Computed values

crystal & symmetry & system & theory & remark & result \\
\hline
orthorhombic Bi$_2$GeS$_4$ & Pnma & - & r2SCAN and r2SCAN+rVV10 & - & ε$_s$ 54.5 \\
tetragonal Mg-Zn-Ga compound MgZnGa$_6$ & P4/mmm & - & WC & doubtful: it includes the strain energy of another functional's geometry & ΔH$_f$ -0.02 eV atom⁻¹ \\
CaGeSe2 & P4/mmm & - & r2SCAN+rVV10 & - & ΔH$_f$ -1.22 eV atom⁻¹ \\
monoclinic TlSbP$_2$S$_6$ & P2$_1$ & - & r2SCAN+rVV10 & - & constant-volume specific heat (Cv, 298 K) 0.373 J/g·K \\
orthorhombic Na$_2$Zn$_2$Si$_2$O$_7$ & Ama2 & - & a hybrid's calculation of manganese's light (HSE06 ΔSCF on r2SCAN+U's structure, scaled to measurement) & - & Mn²⁺ emission energy 2.272 eV \\
orthorhombic cerium rhodium arsenide CeRhAs & Pnma & - & DFT-r2SCAN & - & average atomic basin volume of cerium from Bader analysis 19.4 Å³; average atomic basin volume of rhodium from Bader analysis 20.2 Å³; average atomic basin volume of arsenic from Bader analysis 21.2 Å³ \\
a-Al$_2$O$_3$–BaO (36.1 mol% Al$_2$O$_3$, 63.9 mol% BaO) & - & - & r2SCAN+rVV10 & a learned potential made the glass & optical relative permittivity ε$_{opt}$ 3.05; static dielectric constant 12.0 \\
hexagonal lanthanum cobalt silicide LaCo$_6$Si$_4$ & P$\bar{6}$m2 & - & DFT-r2SCAN & - & ΔH$_f$ -0.43 eV atom⁻¹ \\
tetragonal Mn-Pt-In compound Mn$_2$Pt$_9$In & P4/mmm & - & DFT-r2SCAN & - & ΔH$_f$ -0.48 eV atom⁻¹ \\
Mg2CdZn2S5 & I-4m2 & - & PBEsol+D3(BJ) & doubtful: it includes the strain energy of another functional's geometry & ΔH$_f$ -1.06 eV atom⁻¹ \\
orthorhombic K$_2$CrCl$_3$F & Immm & - & r2SCAN+U shifted to the HSE06 gap & - & long-wavelength index of refraction 1.63; electronic dielectric constant 2.67; refractive index at a wavelength of 589 nm 1.67; double refraction at long wavelengths 0.150; 589 nm birefringence 0.205; Abbe number 20 \\
rhombohedral potassium titanium sulfide KTiS$_2$ & R$\bar{3}$m & - & DFT-r2SCAN & - & Ti 3d contribution to N(E$_F$) in states per eV per Ti atom 0.97; S 3p contribution to N(E$_F$) in states per eV per S atom 0.078 \\
CuAuO2 & R-3m & - & DFT-r2SCAN & - & resistivity–mean free path product along the worst axis 134 ×10⁻¹⁶ Ω m² \\
orthorhombic titanium nickel boride Ti$_2$NiB$_3$ & Cmcm & (131) facet, spin-paired calculation & DFT-r2SCAN & - & WF 4.45 eV \\
orthorhombic lanthanum platinum silicide La$_3$Pt$_2$Si$_3$ & Cmcm & - & DFT-r2SCAN & - & interband contribution to ε$_2$ at 3 eV 11; interband contribution to ε$_2$ at 5 eV 8.9 \\
rhombohedral gold silicide Au$_6$Si & R$\bar{3}$m & - & DFT (LDA) & - & ΔH$_f$ 0.08 eV atom⁻¹ \\
orthorhombic Ba-Mg-Bi compound BaMg$_2$Bi$_2$ & Pnma & temperature: 300 & derived from AMSET without the carriers' screening of phonons (r2SCAN's bands fitted to HSE06's, with spin-orbit coupling), and from the phonons' Boltzmann equation (r2SCAN+rVV10) & - & n-type zT_max at 600 K with κ$_{lat}$ extrapolated from 300 K 0.7 \\
Cs2NaSbS4 & Fddd & 121Sb Mössbauer spectrum & r2SCAN+rVV10 & - & Sb Mössbauer shift δ (w.r.t. InSb) 3.03 mm/s; Sb quadrupole interaction eQV_zz 0.78 mm/s; V$_{zz}$ at the Sb nucleus 1.78 ×10²¹ V/m²; η$_Q$(Sb) 0.98 \\
HgGa2Cl8 & C2/m & - & r2SCAN+rVV10 & - & hole effective mass along the b axis 7.8 m_e; hole eff. mass (3° from [10$\bar{1}$]) 8.1 m_e; effective mass of holes at 21° to the ab-plane normal 15 m_e \\
CoTeMoO$_6$ & - & ultrathin sheet & DFT-r2SCAN & - & calculated largest gap near E$_F$ 1.692 eV; calculated HOMO-LUMO gap 1.692 eV \\
film of AlP (110) on CuBr (110) & - & - & r2SCAN+rVV10 with HSE06 band edges & not checked against measurements & valence band offset (AlP relative to CuBr) -0.21 eV; conduction band offset (AlP relative to CuBr) -0.13 eV \\
Cs3Ag3As2 & R-3m & - & r2SCAN+rVV10 shifted to the HSE06 gap & - & n$_o$(589 nm) 3.29; index of refraction along c at a wavelength of 589 nm 3.21 \\
tetragonal Cd$_5$OS$_4$ & I$\bar{4}$m2 & - & r2SCAN + SOC & The undoped crystal's own electrons and holes change the coefficient by 10 μV/K or more up to 10¹⁸ per cm³ at 900 K, and the second set's often at heavier doping and lower temperature too. Those values hang on the gap, and on giving electrons and holes the same relaxation time. r2SCAN usually makes a gap too narrow & intrinsic conductivity per unit relaxation time (σ/τ) at T = 900 K 0.0076 ×10¹⁸ per Ω m s \\
orthorhombic C$_3$H$_4$BrN$_3$O$_3$Pb & Pna2$_1$ & - & r2SCAN+rVV10 & - & E_above_hull 138 meV/atom; cohesive energy (E$_{coh}$) 4.62 eV atom⁻¹; theoretical density 3.78 g/cm³; formation energy with SOC -0.596 eV atom⁻¹ \\
Ni3Al8 & C2/m & - & DFT (LDA) & - & density of states within about 0.4 eV of the Fermi energy 0.483 states/eV per atom \\
orthorhombic V$_3$CP & Cmcm & (130) facet, top layer P, then V & DFT-r2SCAN & - & change in distance of the outermost P atoms from the slab midplane on relaxation 0.04 Å \\
hexagonal RbAlSbH & P6$_3$mc & - & DFT-PBEsol & - & calculated min. direct gap 1.716 eV \\
hexagonal Zr-Mo-Fe compound Zr$_9$Mo$_4$Fe & P6$_3$/mmc & - & DFT-r2SCAN & - & mean Bader charge on zirconium atoms 0.81 e; mean Bader charge on molybdenum atoms -1.27 e; mean Bader charge on iron atoms -2.18 e \\
tetragonal strontium iron fluoride SrFeF$_4$ & I4/mcm & - & r2SCAN+U & - & ratio of bulk to shear moduli (K/G) 2.66; v$_l$ 5.03 km/s; transverse sound velocity 2.52 km/s; average elastic wave velocity v$_m$ 2.82 km/s; Debye temperature θ$_D$ 343 K; minimum lattice thermal conductivity κ$_{min}$ 0.93 W m⁻¹ K⁻¹ \\
Mn2RhB2 & Cmmm & +4.5% shear strain between [010] and [001] & vdW-DF-cx & - & calculated bandgap 0.00 eV \\
La7Rh4Pt & Cm & - & DFT-r2SCAN & - & La 5d contribution to N(E$_F$) in states per eV per La atom 0.74; La 4f contribution to N(E$_F$) in states per eV per La atom 0.071; Rh 4d contribution to N(E$_F$) in states per eV per Rh atom 0.14; Pt 5d contribution to N(E$_F$) in states per eV per Pt atom 0.061 \\
P63/mmc MoSe2(0001) on P42/m La2Pd2O5(100) & - & - & r2SCAN+rVV10 with HSE06 band edges & - & valence band offset (MoSe$_2$ relative to La$_2$Pd$_2$O$_5$) 0.43 eV; conduction band offset (MoSe$_2$ relative to La$_2$Pd$_2$O$_5$) -1.03 eV \\